Simulation summary

| Compound | Symmetry | Case | measured | Theory | Remark | Result |
|---|---|---|---|---|---|---|
| SrNiO₃ (strontium nickelate) | P6₃mc | - | - | r2SCAN and r2SCAN+U | signs depend on the cell's orientation | linear electrooptic coefficient r33 (ionic term) 3.50 pm/V; linear electrooptic coefficient r13 (ionic term) 2.92 pm/V; linear electrooptic coefficient r51 (ionic term) 0.42 pm/V |
| AlCuF₆ | R-3 | - | - | r²SCAN | - | crystal density 4.015 g/cc; ⟨dNN⟩ 1.818 Å; lattice parameter a 4.784 Å; lattice parameter c 12.80 Å; ⟨d⟩ from the Cu site to its 6 NNs 1.890 Å |
| RbSnF₅ | C2/c | - | - | HSE06 | - | computed band gap 7.24 eV |
| V₂Rh₃Ir₃ | Amm2 | (1 0 0) facet, top layer VRhIr₂, then VRh₂Ir | - | r²SCAN | - | electron work function 5.29 eV |
| La₃Ni₃Zn | Cmcm | - | - | r²SCAN | - | La 5d contribution to N(EF) in states per eV per La atom 0.89; La 4f contribution to N(EF) in states per eV per La atom 0.095; Ni 3d contribution to N(EF) in states per eV per Ni atom 0.41; Zn 3d contribution to N(EF) in states per eV per Zn atom 0.012 |
| La4PdAu3 | Pmm2 | - | - | r²SCAN | - | DOS at the Fermi level 0.81 per eV per atom |
| GaCl₃ (gallium trichloride) | P-1 | at 3 GPa | GaCl3 (C2/m) at ambient pressure: volume = 29.31 Å³/atom (diffraction) | r2SCAN+D3(BJ) | doubtful | V/N 22.7 Å³ per atom |
| BaCaZnP2 | Cmc21 | - | - | r2SCAN+rVV10 | - | u_rms(Zn) along a at 298 K 0.089 Å; r.m.s. amplitude of vibration of zinc parallel to the b axis at 298 K 0.097 Å; square root of the c-axis mean-square displacement (MSD) of Zn at 298 K 0.119 Å; u_rms(P) along a at 298 K 0.081 Å; r.m.s. amplitude of vibration of phosphorus parallel to the b axis at 298 K 0.087 Å; square root of the c-axis mean-square displacement (MSD) of P at 298 K 0.099 Å |
| Sc2MgPd4Zn | R-3m | - | - | r²SCAN | - | unscreened Drude plasma frequency ħω_p 6.30 eV; lowest bulk plasmon energy 11.67 eV; plasmonic figure of merit −ε′/ε″ at 633 nm 0.33; solar absorptance of an opaque sample 33 %; luminous transmittance of a 10 nm thick film 47 %; width of the hyperbolic region 0.00 eV |
| FrReCl₆ | C2/c | - | - | r2SCAN+rVV10 | - | net magnetic moment μ 0.25 μB per atom |
| Sr4Al6O12S | I-43m | - | - | r²SCAN | - | average phonon frequency of the Sr atoms 123 cm-1; average phonon frequency of the Al atoms 499 cm-1; average phonon frequency of the O atoms 468 cm-1; average phonon frequency of the S atoms 177 cm-1 |
| BaMgAg₂Au | Imm2 | - | - | HISS | - | N(E) within ~0.2 eV of EF 0.367 states/eV per atom |
| Na2NiV2O4F6·2H2O | P21/c | - | - | r2SCAN+U | - | electron occupation of the 3d subshell per nickel atom 8.1; centre of gravity of the occupied Ni 3d states with respect to the top of the valence band -2.19 eV; electron occupation of the 3d subshell per vanadium atom 2.8; centre of gravity of the occupied V 3d states with respect to the top of the valence band -3.61 eV; electron occupation of the 2p subshell per oxygen atom 4.8; centre of gravity of the occupied O 2p states with respect to the top of the valence band -2.93 eV |
| Sn₂Sb₂Se₅ | P-3m1 | - | - | r2SCAN+rVV10 | - | average phonon frequency of the Sn atoms 80 cm-1; average phonon frequency of the Sb atoms 84 cm-1; average phonon frequency of the Se atoms 110 cm-1 |
| BaGeSi3O9 | P-6c2 | at 300 K | - | r²SCAN | - | median mean free path of heat carriers 13 nm; median speed of heat-carrying phonons 3.1 km/s; thermal-conductivity-weighted median phonon lifetime 5.2 ps |
| ordered CdTe₀.₇₅S₀.₂₅ | Pmm2 | substitutional In impurity at the Cd site (In_Cd), Wyck. 1a, frac. coords. 0 0 0, most defect-favoring growth limit | - | r2SCAN+rVV10 with HSE06 band edges | - | formation energy at the VBM for charge state +1 -0.85 eV; formation energy at the VBM for charge state 0 0.48 eV |
| BaLaMnO₄ | Pnma | - | - | r2SCAN+U | - | E(VB) − E(VB−1) in the spin channel of the valence-band maximum 0.00 eV |
| AlSb(001) covered by ZrSi₂ | - | - | - | r2SCAN with HSE06 band edges | this method failed a lab check: a barrier's change between two contacts on one III–V crystal; this method failed a lab check: a barrier's change between two nitrides or other such compounds on Si or Ge | n-type barrier height 0.67 eV; p-type barrier height 0.90 eV |
| Ta₈Tc | I4/mmm | - | - | r²SCAN | - | ε2^inter(0.5 eV) 110; ε2^inter(0.75 eV) 45; ε2^inter(1 eV) 21; ε2^inter(1.25 eV) 13; ε2^inter(1.5 eV) 12; ε2^inter(2 eV) 16 |
| BaMgO₂ | Cmcm | interstitial O (Oᵢ) | - | r2SCAN with HSE06 band edges | further charges may be stable | number of unpaired electrons (q = 0) 0.00; number of unpaired electrons (q = -1) 1; number of unpaired electrons (q = -2) 0.00 |
| Tl2VBr4Cl2 | C2/m | - | - | r2SCAN+U+rVV10 | - | electron occupation of the 6s subshell per thallium atom 2.0; centre of gravity of the occupied Tl 6s states with respect to the top of the valence band -3.37 eV; electron occupation of the 6p subshell per thallium atom 0.8; electron occupation of the 3d subshell per vanadium atom 3.4; centre of gravity of the occupied V 3d states with respect to the top of the valence band -2.58 eV; electron occupation of the 4p subshell per bromine atom 5.3 |
| IrPdCuGa | F-43m | - | - | HSE06 | - | lowest zone-centre optic mode frequency (negative when imaginary) 152.2 cm-1 |
| Ti5V2MnC8 | I4/mmm | - | - | r²SCAN | - | heat of formation -0.70 eV atom⁻¹ |
| SrCaAu₂Al₂ | P-3m1 | - | - | SevenNet-0 (machine-learned potential) | - | lowest zone-centre optic mode frequency (negative when imaginary) 46.86 cm-1 |
| Fm-3m CeO₂(110) on P-43m Cu₃TaSe₄(110) | - | - | - | r2SCAN+rVV10 | - | shortest interatomic distance across the interface 1.97 Å |
| KGaSi₃O₈ feldspar | P-1 | - | - | r²SCAN | - | electron effective mass mn* (density of states) 0.51 m_0; effective DOS Nc (T = 300 K) 9.1e+18 cm⁻³; splitting between the lowest and second-lowest conduction bands 2.38 eV; effective hole mass 7.3 m_0; density-of-states mass md* for holes 10 m_0; effective density of states in the valence band at 300 K 8.1e+20 cm⁻³ |
| Sc₂InN₂ | R3m | without spin polarization | - | r²SCAN | - | crystal density 5.27 g/cc; cohesive energy Ec 5.56 eV atom⁻¹; D(EF) 0.068 per eV per atom |
| ordered Sb₂Se₁.₅S₁.₅ | P2₁/m | electrons in the conduction band | - | r2SCAN with spin–orbit coupling | The undoped crystal's own electrons and holes change the coefficient by 10 μV/K or more up to 10¹⁸ per cm³ at 900 K, and the second set's often at heavier doping and lower temperature too. Those values hang on the gap, and on giving electrons and holes the same relaxation time. r2SCAN usually makes a gap too narrow. HSE06 gives these bands a gap of 1.47 eV | peak τ-scaled power factor σS²/τ at 300 K 7.3 ×10¹⁰ W/(m K² s); peak τ-scaled power factor σS²/τ at 600 K 14 ×10¹⁰ W/(m K² s); peak τ-scaled power factor σS²/τ at 900 K 22 ×10¹⁰ W/(m K² s) |
| SrPbF6 | R-3 | - | - | PBEsol | doubtful: two programs disagree under PBEsol | harmonic average of the effective mass of holes over crystal directions 5.478 m_0; VRH Poisson's ratio 0.321 |
| NiV₄S₈ | P-1 | - | - | HSE06 | - | mh* in the heaviest direction 2.5 m_0 |
| α-yttrium disilicate | P-1 | gap: HSE06 | - | the Bethe-Salpeter equation (on r2SCAN's bands, from HSE06's gap) | - | excitation energy of the lowest bright exciton (using the HSE06 band gap) 6.01 eV |
| chalcopyrite lithium gallium telluride | - | - | - | r2SCAN+rVV10 | - | heat of formation -0.72 eV atom⁻¹ |